Simulation summary

DFT (LDA) gives a neutral Na antisite on the Sn site (6-fold site) in Sn₂NaKCl₆ in R3 (30 atoms per supercell) a theoretical widest gap in the density of states around EF of 2.248 eV and a theoretical E_LUMO − E_HOMO of 0.166 eV. DFT-r2SCAN gives a neutral vacant Te site (next to 2 Pb and 4 Sn) in SnPbSTe in P1̄ (32 atoms per supercell) a theoretical widest gap in the density of states around EF of 0.761 eV and a theoretical E_LUMO − E_HOMO of 0.000 eV. DFT (LDA) predicts that an As substitutional on Bi in BiBO₃ in P2₁/c (1 out of 8) has a theoretical widest gap in the density of states around EF of 3.226 eV and a theoretical E_LUMO − E_HOMO of 3.226 eV. HSE06+D3(BJ) predicts that a La substitutional on Hf in 1T-HfSe₂ in P3̄m1 (1 out of 9) has a theoretical widest gap in the density of states around EF of 1.267 eV and a theoretical E_LUMO − E_HOMO of 0.000 eV. Experiment gives undoped HfSe2 (1T octahedral layered, P-3m1) a band gap of 1.13 eV. DFT-HSE06 predicts that a neutral Sc-on-Cr antisite in ScCrS3 in R-3 (30-atom cell) has a theoretical widest gap in the density of states around EF of 1.823 eV, a theoretical E_LUMO − E_HOMO of 1.823 eV, a net spin magnetic moment per cell of 15 μ_B and a largest local spin magnetic moment μ_spin of 2.951 μ_B. vdW-DF3-opt1 gives Al₂Na₂SSe₃ in C2 a theoretical widest gap in the density of states around EF of 2.705 eV and a theoretical E_LUMO − E_HOMO of 2.705 eV. HISS gives a neutral Zn antisite on the Te site (site 2 of 3) in Zn₄Mg₄S₅Te₃ in P3m1 (64 atoms per supercell) a theoretical widest gap in the density of states around EF of 1.110 eV and a theoretical E_LUMO − E_HOMO of 1.110 eV. DFT-HSE06 gives a Hg substitutional on Cd (site 2 of 2) in ordered Cd₀.₇₅Zn₀.₂₅S in P4̄m2 (1 out of 12) a theoretical widest gap in the density of states around EF of 2.120 eV and a theoretical E_LUMO − E_HOMO of 2.120 eV. DFT-HSE06 predicts that a Cu substitutional on Ge in alpha-GeSe in Pnma (1 out of 16) has a theoretical widest gap in the density of states around EF of 1.267 eV and a theoretical E_LUMO − E_HOMO of 0.000 eV. Measurements on undoped GeSe (Pnma) find a band gap of 1.08 eV (powder, optical reflectance). HISS gives Sn₂CdMg₃O₈ in C2/m a theoretical widest gap in the density of states around EF of 3.980 eV and a theoretical E_LUMO − E_HOMO of 3.980 eV. DFT-HSE06 predicts that In4Al3PAs6 in R3m has a theoretical widest gap in the density of states around EF of 1.201 eV and a theoretical E_LUMO − E_HOMO of 1.201 eV. DFT-HSE06 gives Sc4InAlN6 in P3m1 a theoretical widest gap in the density of states around EF of 1.666 eV and a theoretical E_LUMO − E_HOMO of 1.666 eV.